[rev-vdW-DF2] Ga5In3S3Se5 [No. 156]: computed minimum direct band gap = 0.580 eV
[HISS] Na2NiO4Zn [No. 10], [100] axis strained uniaxially by -2.4% (remark: doubtful): computed minimum direct band gap = 2.098 eV
[DFT-PBEsol] BeHgS4Zn2 [No. 160], +1.5% uniaxial deformation along [1-100], cell otherwise fixed: computed minimum direct band gap = 0.958 eV
[revPBE0] Mg3Pb3SSe5 [No. 156], [0001], [1-100] shear strain component = +4.5%: computed minimum direct band gap = 2.051 eV
[AM05] beryllium telluride [No. 136]: computed minimum direct band gap = 2.234 eV; vs experiment: BeTe (zinc blende, F-43m): smallest direct gap 4.1 eV (300 K, optical reflection)
[DFT-HSE06] strontium pyroniobate [No. 36]: computed minimum direct band gap = 4.421 eV; vs experiment: band gap 4.0 eV (layered perovskite)
[BEEF-vdW] Cl4CsH2Rb [No. 97], P = 1.5 GPa: computed minimum direct band gap = 5.785 eV
[DFT-HSE06] chalcopyrite AgAlS2 [I-42d]: computed minimum direct band gap = 3.178 eV; vs experiment: band gap 3.13 eV (single crystal, room-temperature gap)
[M06-HF] wurtzite boron phosphide, under biaxial strain of -1% in the (0001) plane: computed minimum direct band gap = 7.694 eV; vs experiment: BP (F-43m): smallest direct gap 4.25 eV (film, photo- and electroreflectance)
[DFT (LDA)] Al4Te2SeS [R3m]: computed minimum direct band gap = 1.222 eV
[CAM-B3LYP] InPTeZn [No. 160], constrained to the ZnInPSe lattice: computed minimum direct band gap = 4.280 eV
[DFT-HSE06] β-KrF2 [P42/mnm]: computed minimum direct band gap = 5.042 eV
[DFT-HSE06] Sr4MgZnSb4 [Cm], +1.5% biaxial strain in the (001) plane, other dimensions held: computed minimum direct band gap = 1.242 eV
[HSE06+D3(BJ)] Ge3S5Se [No. 156]: computed minimum direct band gap = 1.408 eV
[DFT-HSE06] CdHgMg2Se4 [No. 121]: computed minimum direct band gap = 1.955 eV, direction-averaged hole mass m_h (harmonic mean) = 0.363 m₀
[sX-LDA] Sc2SeTe2 [No. 166]: computed minimum direct band gap = 1.496 eV
[DFT-HSE06] BaCaSnO4 [Cmcm]: computed minimum direct band gap = 4.402 eV
[DSH] Ga2GeO6Si [No. 157], P = 3 GPa: computed minimum direct band gap = 6.313 eV
[HSE12] gallium(I) tetrachloroaluminate (001) surface [No. 14], 9.4-Å-thick slab: computed minimum direct band gap = 5.680 eV
[HSE06+D3] Sn2PtS6 [C2/m], -1% biaxial strain in the (001) plane: computed minimum direct band gap = 2.480 eV, strain energy per atom = 1.406 meV/atom, average of the two in-plane principal stresses (tension taken as positive) = -0.884 GPa
[HSE06@PBE] scheelite zirconium germanate, P = 10 GPa: computed minimum direct band gap = 6.314 eV
[DFT-HSE06] AlIn3N4 [No. 166]: computed minimum direct band gap = 1.914 eV
[DFT-HSE06] AlGa2O7P [No. 8]: computed minimum direct band gap = 6.049 eV
[DFT-PBEsol] CN [No. 58], [010] axis strained uniaxially by -0.5%: computed minimum direct band gap = 4.546 eV